DFT results

PbZr$_3$O$_8$ (I-42m), 300 K / DFT (r2SCAN) / lattice contribution to the thermal conductivity parallel to a: 2.3 W/m-K / lattice contribution to the b-axis thermal conductivity: 2.3 W/m-K / κ$_{ph}$ ∥ c: 1.6 W/m-K
Ca2MnWO6 (P21/c), at 300 K / r²SCAN+U / lattice heat conductivity: 3.7 W/m-K / isotopically pure lattice thermal conductivity: 3.7 W/m-K / lattice thermal conductivity κ$_L$ for 100 nm grains: 2.9 W/m-K / lattice thermal diffusivity: 1.4 mm²/s / volumetric heat capacity at constant volume: 2.72 MJ/(m³ K) / anharmonic linewidth/frequency (heat-capacity-weighted, %): 2.9
Pt$_2$VS$_6$ (P-1), 300 K / r²SCAN+rVV10 / lattice contribution to the thermal conductivity parallel to a: 0.91 W/m-K / lattice contribution to the b-axis thermal conductivity: 3.5 W/m-K / κ$_{ph}$ ∥ c: 2.3 W/m-K
YBi$_2$O$_4$I (P4/mmm), 300 K / DFT (r2SCAN) / lattice contribution to the thermal conductivity parallel to a: 8.3 W/m-K / lattice contribution to the b-axis thermal conductivity: 8.3 W/m-K / κ$_{ph}$ ∥ c: 1.4 W/m-K
AgIn5S8 (P-42m), at 300 K / r²SCAN+rVV10 / lattice contribution to the thermal conductivity parallel to a: 3.0 W/m-K / lattice contribution to the b-axis thermal conductivity: 3.0 W/m-K / κ$_{ph}$ ∥ c: 1.0 W/m-K; vs expt.: AgIn5S8 (alloy, Fd-3m): thermal conductivity = 2.6 W/(m K) (300 K, absolute steady-state method)
CaAlSiO4F (C2/c), at 600 K / DFT (r2SCAN) / lattice contribution to the thermal conductivity parallel to a: 4.3 W/m-K / lattice contribution to the b-axis thermal conductivity: 4.1 W/m-K / κ$_{ph}$ ∥ c: 3.2 W/m-K
Cs$_2$NaMnF$_6$ (I4/mmm), 300 K / r²SCAN+U / lattice contribution to the thermal conductivity parallel to a: 1.4 W/m-K / lattice contribution to the b-axis thermal conductivity: 1.4 W/m-K / κ$_{ph}$ ∥ c: 1.7 W/m-K
Na$_4$TiO$_4$ (sodium orthotitanate) (P-1), 600 K / DFT (r2SCAN) / lattice heat conductivity: 2.1 W/m-K / isotopically pure lattice thermal conductivity: 2.1 W/m-K / lattice thermal conductivity κ$_L$ for 100 nm grains: 1.9 W/m-K / lattice thermal diffusivity: 0.76 mm²/s / volumetric heat capacity at constant volume: 2.81 MJ/(m³ K) / anharmonic linewidth/frequency (heat-capacity-weighted, %): 6.7
CuPN2 (I-42d), at 600 K / DFT (r2SCAN) / lattice heat conductivity: 6.3 W/m-K / isotopically pure lattice thermal conductivity: 6.3 W/m-K / lattice thermal conductivity κ$_L$ for 100 nm grains: 3.6 W/m-K / lattice thermal diffusivity: 1.7 mm²/s / volumetric heat capacity at constant volume: 3.74 MJ/(m³ K) / anharmonic linewidth/frequency (heat-capacity-weighted, %): 4.8
ZnSnSb2 (I-42d), at 600 K / r²SCAN+rVV10 / lattice contribution to the thermal conductivity parallel to a: 5.4 W/m-K / lattice contribution to the b-axis thermal conductivity: 5.4 W/m-K / κ$_{ph}$ ∥ c: 5.0 W/m-K
Cu3PS4 (I-42m), at 300 K / DFT (r2SCAN) / lattice heat conductivity: 4.4 W/m-K / isotopically pure lattice thermal conductivity: 4.4 W/m-K / lattice thermal conductivity κ$_L$ for 100 nm grains: 2.2 W/m-K / lattice thermal diffusivity: 2.1 mm²/s / volumetric heat capacity at constant volume: 2.14 MJ/(m³ K) / anharmonic linewidth/frequency (heat-capacity-weighted, %): 3.8
Mg$_2$SnGeP$_4$ (I-4), 600 K / DFT (r2SCAN) / lattice heat conductivity: 8.3 W/m-K / isotopically pure lattice thermal conductivity: 8.5 W/m-K / lattice thermal conductivity κ$_L$ for 100 nm grains: 4.3 W/m-K / lattice thermal diffusivity: 4.9 mm²/s / volumetric heat capacity at constant volume: 1.70 MJ/(m³ K) / anharmonic linewidth/frequency (heat-capacity-weighted, %): 1.7
CuAu-I InAlAs$_2$, 600 K / r²SCAN+rVV10 / lattice contribution to the thermal conductivity parallel to a: 11 W/m-K / lattice contribution to the b-axis thermal conductivity: 11 W/m-K / κ$_{ph}$ ∥ c: 8.4 W/m-K
CaCrF$_5$ (C2/c), 300 K / r²SCAN+U / lattice contribution to the thermal conductivity parallel to a: 3.6 W/m-K / lattice contribution to the b-axis thermal conductivity: 2.1 W/m-K / κ$_{ph}$ ∥ c: 3.4 W/m-K
trigonal BiPtSbO6 (P-31c), T/K = 600 / DFT (r2SCAN) / lattice contribution to the thermal conductivity parallel to a: 4.2 W/m-K / lattice contribution to the b-axis thermal conductivity: 4.2 W/m-K / κ$_{ph}$ ∥ c: 3.1 W/m-K
InPSeS3 (P1), at 300 K / r²SCAN+rVV10 / lattice contribution to the thermal conductivity parallel to a: 2.8 W/m-K / lattice contribution to the b-axis thermal conductivity: 2.7 W/m-K / κ$_{ph}$ ∥ c: 3.0 W/m-K
BaW$_2$TeO$_9$ (P2$_1$), 600 K / DFT (r2SCAN) / lattice heat conductivity: 0.93 W/m-K / isotopically pure lattice thermal conductivity: 0.93 W/m-K / lattice thermal conductivity κ$_L$ for 100 nm grains: 0.89 W/m-K / lattice thermal diffusivity: 0.35 mm²/s / volumetric heat capacity at constant volume: 2.68 MJ/(m³ K) / anharmonic linewidth/frequency (heat-capacity-weighted, %): 6.7
Ca$_2$HfZrN$_4$ (P2/m), 300 K / DFT (r2SCAN) / lattice contribution to the thermal conductivity parallel to a: 10 W/m-K / lattice contribution to the b-axis thermal conductivity: 11 W/m-K / κ$_{ph}$ ∥ c: 7.0 W/m-K
β-dipotassium ditelluride (P6$_3$/mmc), 300 K / r²SCAN+rVV10 / lattice heat conductivity: 0.57 W/m-K / isotopically pure lattice thermal conductivity: 0.57 W/m-K / lattice thermal conductivity κ$_L$ for 100 nm grains: 0.48 W/m-K / lattice thermal diffusivity: 0.57 mm²/s / volumetric heat capacity at constant volume: 1.00 MJ/(m³ K) / anharmonic linewidth/frequency (heat-capacity-weighted, %): 7.2
AgCuVO4 (I-4), at 300 K / DFT (r2SCAN) / lattice heat conductivity: 1.9 W/m-K / isotopically pure lattice thermal conductivity: 1.9 W/m-K / lattice thermal conductivity κ$_L$ for 100 nm grains: 1.6 W/m-K / lattice thermal diffusivity: 0.78 mm²/s / volumetric heat capacity at constant volume: 2.36 MJ/(m³ K) / anharmonic linewidth/frequency (heat-capacity-weighted, %): 4.3
MgMnTeO6 (P312), at 300 K / r²SCAN+U / lattice contribution to the thermal conductivity parallel to a: 17 W/m-K / lattice contribution to the b-axis thermal conductivity: 17 W/m-K / κ$_{ph}$ ∥ c: 6.8 W/m-K
NiCr2Se4 (C2/m), at 600 K / DFT (r2SCAN) / lattice contribution to the thermal conductivity parallel to a: 1.6 W/m-K / lattice contribution to the b-axis thermal conductivity: 2.7 W/m-K / κ$_{ph}$ ∥ c: 2.2 W/m-K
Ca$_2$MnGeO$_6$ (P2$_1$/c), 300 K / r²SCAN+U / lattice contribution to the thermal conductivity parallel to a: 7.4 W/m-K / lattice contribution to the b-axis thermal conductivity: 7.5 W/m-K / κ$_{ph}$ ∥ c: 7.9 W/m-K
Cs2LiNbS4 (P-1), at 300 K / r²SCAN+rVV10 / lattice heat conductivity: 0.60 W/m-K / isotopically pure lattice thermal conductivity: 0.60 W/m-K / lattice thermal conductivity κ$_L$ for 100 nm grains: 0.50 W/m-K / lattice thermal diffusivity: 0.48 mm²/s / volumetric heat capacity at constant volume: 1.24 MJ/(m³ K) / anharmonic linewidth/frequency (heat-capacity-weighted, %): 5.2